Experimentally, GdBiFe2O6 (alloy, Pnma) has a band gap of 1.8 eV (UV-vis absorption). Calculations on GdBiFe2O6 (Pmc21) (share: 17) with PBE0 with 17% exact exchange yield a band gap calculated using PBE0 with 17% Hartree–Fock exchange of 3.19 eV.